According to GGA-PBEsol, HfMoCN (P31m) has an elastic stiffness coefficient c33 of 546.1 GPa, an elastic stiffness coefficient c44 of 131.2 GPa, a Poisson's ratio from the Hill-averaged bulk and shear moduli of 0.307, a longitudinal sound speed in the polycrystalline material of 6.273 km/s, a S-wave velocity of the polycrystalline material of 3.311 km/s and a Debye temperature Θ_D from the average sound velocity of 485.6 K.
At the GAM level, LaIrNi (P-6m2) shows an elastic stiffness coefficient c33 of 109.9 GPa, an elastic stiffness coefficient c44 of 33.53 GPa, an intraband plasma frequency ω_p (isotropic average) of 1.505 eV, an intraband plasma energy for polarisation parallel to the basal plane of 1.327 eV, a ħω_p,c of 1.808 eV and a direction-averaged ρλ of 65.90 10⁻¹⁶ Ω m².
At the r²SCAN level, AlB2-type CrB₂ shows an elastic stiffness coefficient c33 of 402 GPa, an elastic stiffness coefficient c44 of 147 GPa and an elastic stiffness coefficient c66 of 264 GPa. In experiments on it, the C33 is 343.3 GPa (single crystal, 300 K, rectangular parallelepiped resonance), the C44 is 143.1 GPa (single crystal, 300 K, rectangular parallelepiped resonance) and the C66 is 233.2 GPa (single crystal, 300 K, rectangular parallelepiped resonance).
At the HSE level, Ti3WCu2 (P4/mmm) shows an elastic stiffness coefficient c33 of 162.8 GPa, an elastic stiffness coefficient c44 of 67.01 GPa and a Poisson's ratio from the Hill-averaged bulk and shear moduli of 0.355.
According to GGA-PBE, cubic NaClO₃ has an elastic stiffness coefficient c33 of 42.8 GPa, an elastic stiffness coefficient c44 of 11.1 GPa and an elastic stiffness coefficient c66 of 11.1 GPa. Experiment gives it a C44 of 11.74 GPa (298 K, ultrasonic pulse superposition).
According to GGA-PBEsol, Sc₃N₂ (P3̄m1) has an elastic stiffness coefficient c33 of 231.9 GPa, an elastic stiffness coefficient c44 of 46.81 GPa, a Poisson's ratio from the Hill-averaged bulk and shear moduli of 0.246, a longitudinal sound speed in the polycrystalline material of 7.745 km/s, a S-wave velocity of the polycrystalline material of 4.492 km/s and a Debye temperature Θ_D from the average sound velocity of 618.6 K.
At the BEEF-vdW level, Ni₃P (I4̄) shows an elastic stiffness coefficient c33 of 260 GPa, an elastic stiffness coefficient c44 of 59.7 GPa and an elastic stiffness coefficient c66 of 72.2 GPa.
At the HSE06+D3 level, chalcopyrite ZnGeAs2 (I-42d) shows an elastic stiffness coefficient c33 of 116 GPa, an elastic stiffness coefficient c44 of 59.8 GPa and an elastic stiffness coefficient c66 of 58.2 GPa.
According to RPBE, Hf₂SnC MAX phase has an elastic stiffness coefficient c33 of 226 GPa, an elastic stiffness coefficient c44 of 88.8 GPa and an elastic stiffness coefficient c66 of 86.7 GPa.
At the HSE level, Co₂Al₂Ge (P3̄m1) shows an elastic stiffness coefficient c33 of 314.6 GPa, an elastic stiffness coefficient c44 of 106.2 GPa, a Poisson's ratio from the Hill-averaged bulk and shear moduli of 0.254, a longitudinal sound speed in the polycrystalline material of 6.992 km/s, a S-wave velocity of the polycrystalline material of 4.017 km/s and a Debye temperature Θ_D from the average sound velocity of 564.3 K.
According to r2SCAN0, ZnTe (F4̄3m) has an elastic stiffness coefficient c33 of 74.3 GPa, an elastic stiffness coefficient c44 of 34.7 GPa and an elastic stiffness coefficient c66 of 34.7 GPa. Experimentally, it has a C44 of 31.2 GPa (300 K).
At the GGA-PBEsol level, Hf₃Zn₂In (P4/mmm) shows an elastic stiffness coefficient c33 of 166.4 GPa, an elastic stiffness coefficient c44 of 79.09 GPa, a Poisson's ratio from the Hill-averaged bulk and shear moduli of 0.294, a longitudinal sound speed in the polycrystalline material of 4.006 km/s, a S-wave velocity of the polycrystalline material of 2.164 km/s and a Debye temperature Θ_D from the average sound velocity of 272.1 K.
According to r2SCANh, Au (Fm3̄m) has an elastic stiffness coefficient c33 of 168 GPa, an elastic stiffness coefficient c44 of 28.4 GPa and an elastic stiffness coefficient c66 of 28.4 GPa. When Au (Fm-3m) is measured, the C44 is 42.3 GPa (single crystal, 298 K).
According to rVV10, Hf3PtSe8 (P-3m1) has an elastic stiffness coefficient c33 of 40.66 GPa, an elastic stiffness coefficient c44 of 12.48 GPa and a Poisson's ratio from the Hill-averaged bulk and shear moduli of 0.240.
According to r²SCAN, wurtzite CuH has an elastic stiffness coefficient c33 of 167 GPa, an elastic stiffness coefficient c44 of 37.3 GPa and an elastic stiffness coefficient c66 of 36.1 GPa.
According to rVV10, TiMoS₄ (R3m) has an elastic stiffness coefficient c33 of 50.83 GPa, an elastic stiffness coefficient c44 of 10.89 GPa and a Poisson's ratio from the Hill-averaged bulk and shear moduli of 0.272.